Calculated properties

| formula | space group | system | lab value | method | remark | result |
|---|---|---|---|---|---|---|
| stishovite (silica) | P4$_{2}$/mnm, no. 136 | uniaxial strain ∥ [100]: +2% | unstrained SiO2 (P42/mnm): volume 7.75 Å³/atom (diffraction) | PBEsol | - | mean atomic volume 7.9 A^3/atom |
| zinc tin nitride (ZnSnN$_{2}$) | Pca2$_{1}$, no. 29 | (100) slab, film 14.8 angstroms in thickness | ZnSnN2 (Pna21): work function 4.04 eV (film, (001) face, UPS) | PBE | - | work function φ 5.00 eV |
| gadolinium cobalt boride GdCo$_{2}$B$_{6}$ | Immm, no. 71 | - | - | r²SCAN | - | bulk modulus B 238 GPa |
| lithium iron uranium oxide Li$_{3}$Fe$_{3}$U$_{2}$O$_{12}$ | I-4m2, no. 119 | - | - | the learned potential PET-OMATPES, at its own relaxed structure and not DFT's | - | mean atomic volume of the MLFF-optimized structure 10.98 A^3/atom; MLIP formation energy (MLIP-relaxed structures) -2.354 eV per atom; MLIP energy above competing phases (MLIP-relaxed structures) 93 meV atom⁻¹ |
| lanthanum gold silicide LaAu$_{2}$Si$_{2}$ | I4/mmm, no. 139 | - | - | r²SCAN | - | ω$_{max}$(Γ) without LO-TO splitting 416 1/cm; wavenumber of the softest optical phonon 56 1/cm; frequency ω for in-phase motion of lanthanum and its periodic copies 101 1/cm |
| lutetium yttrium chloride LuYCl$_{6}$ | Fm-3m, no. 225 | - | - | r2SCAN0 | - | total magnetic moment per atom 0.00 μB/atom |
| sodium tin phosphide NaSnP | P6$_{3}$mc, no. 186 | - | - | PBEsol | - | formation enthalpy -0.31 eV per atom |
| palladium (Pd) | - | at a pressure of 4 GPa | Pd (Fm-3m) at ambient pressure: shear modulus 48.3 GPa, Young's modulus 117 GPa (cold worked), C11 222.13 GPa (single crystal, 293 K, ultrasonic); Pd (cubic, Fm-3m) at ambient pressure: C12 176 GPa (single crystal, 298 K, adiabatic); Pd (fcc, Fm-3m) at ambient pressure: C44 71.7 GPa (298 K), Poisson's ratio 0.39 | PET-OMAD-S (machine-learned potential) | - | Voigt–Reuss–Hill shear modulus 38.08 GPa; Hill-averaged Young's modulus 108.0 GPa; elastic constant C$_{11}$ 237.3 GPa; elastic constant C$_{12}$ 209.4 GPa; elastic constant C$_{44}$ 72.52 GPa; ν$_{VRH}$ 0.418 |
| YHBr$_{2}$ | P6$_{3}$/mmc, no. 194 | - | - | diffusion Monte Carlo on cohesion (with LDA's fixed nodes) | - | DMC cohesive energy 4.16 eV per atom |
| BaCdS2 | Pnma | - | - | the Wannier-Mott model (on r2SCAN's masses and permittivity) | by the Wannier-Mott model | calculated electron–hole binding energy counted in the optical gap E$_{opt}$ 0.11 eV |
| D022 TaAl3 | I4/mmm | -2.4% biaxial strain in the (110) plane | - | PBE | - | near-Fermi-level density of states (DOS, window half-width ≈ 0.2 eV) 0.144 states/eV per atom |
| ThMnPdSi2 | P42/mmc | - | - | r²SCAN | - | formation enthalpy -0.80 eV per atom |
| barium silver oxide BaAg$_{2}$O$_{4}$ | I4$_{1}$/a, no. 88 | - | - | HSE06 | - | calculated minimum direct band gap 2.51 eV |
| GaBNP | P3m1 | - | - | AM05 | - | CBM effective mass 0.24 mₑ |
| Ca$_{2}$AsI | R-3m, no. 166 | - | - | r2SCAN+rVV10 | - | calculated energy band gap 1.79 eV |
| half-Heusler ScNiSb | F-43m | - | - | HSE06 | - | calculated minimum direct energy gap 1.618 eV |
| BiInTeSe2 | P3m1 | - | - | HSE06+D3 | - | mean atomic volume 27.4 A^3/atom |
| Ga$_{2}$AlSbAs$_{2}$ | I-4m2, no. 119 | - | - | HSE06@PBE | - | calculated energy band gap 0.98 eV |
| orthorhombic erbium chromite | - | - | band gap 3.28 eV (powder, UV-Vis diffuse reflectance) | PBEsol+DMFT at 600 K, paramagnetic | 4f moments left out; 4f levels left out | highest DMFT-calculated instantaneous local moment along the quantization axis 3.03 μ_B; largest long-lived local moment along one axis in paramagnetic DMFT 2.9 μ_B; E$_{g}$ (DMFT, paramagnetic) 2.5 eV |
| ordered Cs$_{0.5}$Rb$_{0.5}$PaSe$_{3}$ | P4/mmm, no. 123 | - | - | r²SCAN | - | total magnetic moment per atom 0.00 μB/atom |
| ordered Sc$_{0.75}$In$_{0.25}$N | C2/c, no. 15 | - | - | PBEsol | - | density 5.497 g/cm3; mean nearest-neighbour (NN) spacing 2.209 Å; unit cell dimension a 6.389 Å; lattice constant b 12.80 Å; c-axis length 5.521 Å; conventional-cell β 125.1 ° |
| Na(H2S)(SeH) | C2/m | - | - | r2SCAN+rVV10 | - | calculated energy band gap 3.43 eV |
| cesium cadmium scandium selenide CsCdScSe$_{3}$ | Cmcm, no. 63 | - | - | r2SCAN with independent particles and HSE06's gap, where absorption reaches 1 per μm | by direct transitions alone, 0.07 eV above the indirect gap | optical absorption edge taken at α = 1 μm⁻¹ 2.73 eV |
| RuOF$_{3}$ | Cc, no. 9 | - | - | r²SCAN | - | maximum altermagnetic spin splitting 0.37 eV; mean altermagnetic band splitting 0.061 eV; stabilization energy of the best altermagnetic state over the best non-altermagnetic state 3.0 meV per magnetic atom |
| double perovskite Sr$_{2}$NiTeO$_{6}$ | C2/m, no. 12 | - | - | r²SCAN | - | formation enthalpy -2.14 eV per atom |
| cadmium nickel fluoride CdNi$_{2}$F$_{9}$ | P3, no. 143 | - | - | r2SCAN+U | - | mean atomic volume 12.1 A^3/atom |
| LuZnPO | P4/nmm, no. 129 | - | - | r²SCAN | - | formation enthalpy -1.98 eV per atom |
| ReAsTe | Pmn21 | - | - | r²SCAN | - | formation enthalpy -0.02 eV per atom |
| Ru-Os-Ir-Be compound RuOsIrBe | P4mm, no. 99 | - | - | r²SCAN | - | formation enthalpy -0.19 eV per atom |
| cesium nickel selenide CsNi$_{2}$Se$_{2}$ | Cmmm, no. 65 | double counting: fixed, kelvin: 600 | CsNi2Se2 (I4/mmm): band gap 0 eV (metallic, no gap) | PBEsol+DMFT at 600 K with a fixed double counting, paramagnetic | - | E$_{g}$ (DMFT, paramagnetic) 0.0 eV; ratio of the DMFT effective mass to the band mass 1.9; DMFT Sommerfeld coefficient C$_{el}$/T per formula unit 27.5 mJ/(mol K²); largest long-lived local moment along one axis in paramagnetic DMFT 0.3 μ_B; highest DMFT-calculated instantaneous local moment along the quantization axis 1.07 μ_B |
| thallium arsenic selenide (Tl$_{3}$AsSe$_{3}$) | R3m, no. 160 | - | - | r2SCAN+rVV10 | - | bulk modulus B 25 GPa |
| Cu3Au-type HfIr$_{3}$ | - | - | - | revPBE | - | near-Fermi-level density of states (DOS, window half-width ≈ 0.2 eV) 0.735 states/eV per atom; Fermi-surface average of v$_{F}$ 4.757 10⁵ m/s |